Sr2La6Cu3TiO16 (space group Cmmm) was studied in HSE06, where its maximum absolute local magnetic moment on Cu (atomic-sphere integration) equals 0.71 Bohr magnetons.

manganese iridium chloride (MnIrCl6) (space group C2, no. 5) was studied in HSE06, where its maximum absolute local magnetic moment on Mn (atomic-sphere integration) equals 4.40 Bohr magnetons and its maximum absolute local magnetic moment on Ir (atomic-sphere integration) equals 0.53 Bohr magnetons.

Within HSE06, strontium copper magnesium fluoride (SrCuMgF6) (space group P-31c, no. 163) is found to have a maximum absolute local magnetic moment on Cu (atomic-sphere integration) of 0.83 Bohr magnetons.

Within HSE06, MnCrSb2O8 (space group Cmmm, no. 65) is found to have a maximum absolute local magnetic moment on Mn (atomic-sphere integration) of 3.38 Bohr magnetons and a maximum absolute local magnetic moment on Cr (atomic-sphere integration) of 2.45 Bohr magnetons.

copper manganese bromide (Cu2MnBr4) (space group I-42m, no. 121) was studied in HSE06, where its maximum absolute local magnetic moment on Mn (atomic-sphere integration) equals 4.43 Bohr magnetons.

Within HSE06, CaIrAsO6 (space group P-31c) is found to have a maximum absolute local magnetic moment on Ir (atomic-sphere integration) of 0.90 Bohr magnetons and a maximum absolute local magnetic moment on O (atomic-sphere integration) of 0.10 Bohr magnetons.

Within HSE06, sodium vanadium oxide (NaV3O6) (space group P-1, no. 2) is found to have a maximum absolute local magnetic moment on V (atomic-sphere integration) of 1.48 Bohr magnetons.

BaV(SO4)2 (space group R-3, no. 148) was studied in HSE06, where its maximum absolute local magnetic moment on V (atomic-sphere integration) equals 2.33 Bohr magnetons.

zinc chromium fluoride (ZnCrF6) (space group R-3, no. 148) was studied in HSE06, where its maximum absolute local magnetic moment on Cr (atomic-sphere integration) equals 1.64 Bohr magnetons.

K2LiFeCl6 (space group Fm-3m) was studied in HSE06, where its maximum absolute local magnetic moment on Fe (atomic-sphere integration) equals 4.12 Bohr magnetons.

lanthanum nickel nitride (La2NiN3) (space group Immm, no. 71) was studied in HSE06, where its maximum absolute local magnetic moment on N (atomic-sphere integration) equals 0.50 Bohr magnetons.

NiS2O6F2 (space group P-3, no. 147) was studied in HSE06, where its maximum absolute local magnetic moment on Ni (atomic-sphere integration) equals 1.76 Bohr magnetons.

Er-124 (Ba2ErCu4O8) was studied in HSE06 (remark: 4f moments left out), where its maximum absolute local magnetic moment on Cu (atomic-sphere integration) equals 0.68 Bohr magnetons.

Within HSE06, calcium bismuth zinc oxide (Ca2BiZnO5) (space group Cmc21, no. 36) is found to have a maximum absolute local magnetic moment on O (atomic-sphere integration) of 0.29 Bohr magnetons and a maximum absolute local magnetic moment on Bi (atomic-sphere integration) of 0.10 Bohr magnetons.

sodium chromium vanadium chloride (NaCrVCl6) (space group P-31c, no. 163) was studied in HSE06, where its maximum absolute local magnetic moment on Cr (atomic-sphere integration) equals 2.82 Bohr magnetons and its maximum absolute local magnetic moment on V (atomic-sphere integration) equals 2.49 Bohr magnetons.

double perovskite bismuth nickel manganese oxide (space group P21/c, no. 14) was studied in HSE06, where its maximum absolute local magnetic moment on Mn (atomic-sphere integration) equals 2.72 Bohr magnetons and its maximum absolute local magnetic moment on Ni (atomic-sphere integration) equals 1.69 Bohr magnetons.

sodium lithium cobalt chloride (NaLiCoCl4) (space group C2, no. 5) was studied in HSE06, where its maximum absolute local magnetic moment on Co (atomic-sphere integration) equals 2.62 Bohr magnetons.

In experiments on CoV3O8 (alpha, orthorhombic Ibam), the ordered moment is 3.53 μB (for Co, 5 K, single crystal neutron diffraction). CoV3O8 (space group P1) was studied in HSE06, where its maximum absolute local magnetic moment on Co (atomic-sphere integration) equals 2.54 Bohr magnetons and its maximum absolute local magnetic moment on V (atomic-sphere integration) equals 0.73 Bohr magnetons.

ZnVO(SeO3)2 (space group P21/c) was studied in HSE06, where its maximum absolute local magnetic moment on V (atomic-sphere integration) equals 0.71 Bohr magnetons and its maximum absolute local magnetic moment on O (atomic-sphere integration) equals 0.10 Bohr magnetons.

Sr2MgSbO6 (space group Fm-3m, no. 225) was studied in HSE06, where its maximum absolute local magnetic moment on O (atomic-sphere integration) equals 0.17 Bohr magnetons.

sodium magnesium tin chloride (NaMgSnCl6) (space group P-31c, no. 163) was studied in HSE06, where its maximum absolute local magnetic moment on Sn (atomic-sphere integration) equals 0.27 Bohr magnetons.

PbCu2MnCl6 (space group R-3) was studied in HSE06, where its maximum absolute local magnetic moment on Mn (atomic-sphere integration) equals 4.51 Bohr magnetons.

LiFe(SeO4)Cl (space group P21/m, no. 11) was studied in HSE06, where its maximum absolute local magnetic moment on Fe (atomic-sphere integration) equals 3.40 Bohr magnetons.

TiBrCl (space group Pmn21, no. 31) was studied in HSE06, where its maximum absolute local magnetic moment on Ti (atomic-sphere integration) equals 1.55 Bohr magnetons.